Experimental results

Q: What unit cell volume has been measured for BaCu4As2 (R-3m, hexagonal axes, Z = 3, diffraction)?
A: 380 Å³, or 18.09 Å³ per atom.